DFT results

Re3Co in P6_3/mmc, hexagonal
functional: r²SCAN
formation energy per atom: -0.01 eV per atom

Pd3Al in Cmmm, orthorhombic
functional: DFT-LDA
formation energy per atom: -0.60 eV per atom

Pt6HfGe4 in P-6m2, hexagonal
functional: vdW-DF2
formation energy per atom: -0.36 eV per atom

ZnCr2O4 in Fd-3m, cubic
functional: GGA-PBEsol
formation energy per atom: -1.90 eV per atom
measured: formation enthalpy -1539 kJ/mol (third-law analysis of published high-temperature equilibria)

SrIn2SnCl6 in R3
functional: r²SCAN+rVV10
formation energy per atom: -1.58 eV per atom

LaFClI in R3m, rhombohedral
functional: rVV10
formation energy per atom: -2.99 eV per atom

SrRh4B in P6/mmm, hexagonal
functional: r²SCAN
formation energy per atom: -0.33 eV per atom

TmAu2 in I4/mmm, tetragonal
functional: r²SCAN0
formation energy per atom: -0.97 eV per atom

AlNbCl8 in P4_1, tetragonal
functional: r²SCAN+rVV10
formation energy per atom: -1.66 eV per atom

Mn2F7 in P-1
functional: r²SCAN+U+rVV10
formation energy per atom: -2.49 eV per atom

ordered Zn0.5Cd0.5Se0.25Te0.75 in Amm2, orthorhombic
functional: DFT-LDA
formation energy per atom: -0.31 eV per atom

CuAsF5 in C2/c
functional: r²SCAN+rVV10
formation energy per atom: -2.05 eV per atom

K2Ir(IO3)6 in R-3, rhombohedral
functional: r²SCAN
formation energy per atom: -0.61 eV per atom

Hf3V2Ge3 in P6_3/mcm, hexagonal
functional: r²SCAN
formation energy per atom: -0.69 eV per atom

AlBP2 in Pmn2_1, orthorhombic
functional: DFT-LDA
remark: doubtful: it includes the strain energy of another functional's geometry
formation energy per atom: -0.29 eV per atom

Mg2AgCl5 in Cmcm, orthorhombic
functional: r²SCAN+D3(BJ)
formation energy per atom: -1.75 eV per atom

RbCaVI4Cl2 in C2, monoclinic
functional: PET-OMat-S (machine-learned potential)
formation energy per atom: -1.46 eV per atom

RhPdZn2 in P4/mmm, tetragonal
functional: r²SCAN
formation energy per atom: -0.56 eV per atom

PdCu2Sn4 in R-3m, rhombohedral
functional: r²SCAN
formation energy per atom: -0.10 eV per atom

InGaAlP3 in Cm
functional: HSE
formation energy per atom: -0.52 eV per atom

Mn3Fe9Co2Ni in Cm, monoclinic
functional: MACE-MPA-0 (machine-learned potential)
formation energy per atom: 0.09 eV per atom

Rb2SrCdP2 in P-4m2, tetragonal
functional: WC
remark: doubtful: it includes the strain energy of another functional's geometry
formation energy per atom: -0.55 eV per atom

Ga2RuO7 in P-1, triclinic
functional: r²SCAN+rVV10
formation energy per atom: -1.36 eV per atom

ordered ZnS0.2Se0.4Te0.4 in R3m, rhombohedral
functional: PET-OMAD-S+D3(BJ) (machine-learned potential)
formation energy per atom: -0.50 eV per atom

Sc2Ni6Ge in C2/m, monoclinic
functional: r²SCAN
formation energy per atom: -0.45 eV per atom

In5Ga2AsSb6 in R3m, rhombohedral
functional: PET-OMat-S (machine-learned potential)
formation energy per atom: -0.12 eV per atom

Rb2Li2PbO4 in C2/m, monoclinic
functional: DFT-LDA
remark: doubtful: it includes the strain energy of another functional's geometry
formation energy per atom: -1.76 eV per atom

β-PbO
functional: r²SCAN+rVV10
formation energy per atom: -1.27 eV per atom
measured: formation enthalpy -217.3 kJ/mol (at 298 K)

CoBe2B in Pnma, orthorhombic
functional: r²SCAN
formation energy per atom: -0.20 eV per atom

YF3 in Cmcm, orthorhombic
functional: r²SCAN+rVV10
formation energy per atom: -4.51 eV per atom
measured: YF3 (Pnma): formation enthalpy -1770.8 kJ/mol

CuNb2O6 in P-1
functional: r²SCAN
formation energy per atom: -2.39 eV per atom

ordered BaTa2Se1.5S2.5 in Pm, monoclinic
functional: r²SCAN+rVV10
formation energy per atom: -1.43 eV per atom